DFT results

Within r²SCAN+U, Na3Co(CO3)(PO4) (P21, #4) is found to have a V/N of 11.5 Å³/atom. In the lab, Na3Co(CO3)(PO4) (P21/m) shows a volume of 11.65 Å³/atom (300 K, diffraction).
NaGe2N3 (Cmc21, #36) was studied in a fit to the RPA's screening (on r²SCAN's bands), where its inverse screening length equals 1.36 Å⁻¹.
bcc Au was studied in DFT-r2SCAN, where its a equals 3.279 Å, its theoretical density equals 18.55 g/cm³, its mean nearest-neighbour distance equals 2.840 Å and its average distance from Au to its 8 nearest neighbors equals 2.840 Å. When Au (fcc, Fm-3m) is measured, the density is 19.32 g/cm³ (273 K).
the lanthanum copper germanide LaCuGe (P63/mmc, #194) was studied in DFT-r2SCAN, where its n(Ge 4s) per atom summed over filled states equals 1.4, its normalized first moment of the occupied Ge 4s projected density of states about EF equals -8.56 eV, its n(Ge 4p) per atom summed over filled states equals 3.3 and its normalized first moment of the occupied Ge 4p projected density of states about EF equals -2.20 eV.
Within r²SCAN+U shifted to the HSE06 gap, inverse trirutile V2WO6 is found to have a calculated E_onset − Eg of 0.13 eV, a direct absorption onset at α = 10 μm⁻¹ of 2.53 eV, a direct absorption coefficient at 589 nm of 0.00 per μm and an ideal solar conversion efficiency of a 0.5 micron thick PV cell without phonon-assisted absorption of 15.1 %.
Within DFT-HSE06, In2MnZnF6 (Fm-3m) (+2% biaxial strain in the (110) plane, other dimensions held) is found to have a min. optical phonon freq. at Γ (imag. as negative) of -33.64 1/cm.
Sm3Si6N11 (P4bm, #100) was studied in DFT-r2SCAN, where its highest polar longitudinal optical phonon frequency equals 1201 1/cm.
Within r²SCAN+rVV10, aluminum(001) bonded to zirconium carbide (001) is found to have an interfacial separation of 2.30 Å.